Computed values

## BaSrGe (F-43m)
r2SCAN results
bulk modulus B0: 26 GPa

## MgVMo₃N₆ (P-6c2)
PBEsol results
bulk modulus B0: 265 GPa

## TaCrIr₂ (P4/mmm)
r2SCAN results
bulk modulus B0: 272 GPa

## Y₆Ag₅Ga (Cmmm)
r2SCAN results
bulk modulus B0: 72 GPa

## MgMn₃CrO₈ (Cm)
r2SCAN+U results
bulk modulus B0: 140 GPa

## Cr₃Al₄Ga₄ (Cm)
PET-OMat-S (machine-learned potential) results
bulk modulus B0: 128 GPa

## Ti₆ON (P-31c)
r2SCAN results
bulk modulus B0: 165 GPa

## Fe3PtP4 (Pm)
r2SCAN results
bulk modulus B0: 200 GPa

## SnGe₃Te₄ (R3m)
r2SCAN+rVV10 results
bulk modulus B0: 34 GPa
experimental value: SnGe3Te4 (alloy, R3m): bulk modulus = 34 GPa (resonant ultrasound spectroscopy at room temperature)

## SrLa2Te2F4 (I4/mmm)
PBEsol results
bulk modulus B0: 74 GPa

## Hf₁₅PbGe₁₆ (Cm)
r2SCAN results
bulk modulus B0: 127 GPa

## BaSrGaTaO₆ (F-43m)
r2SCAN results
bulk modulus B0: 178 GPa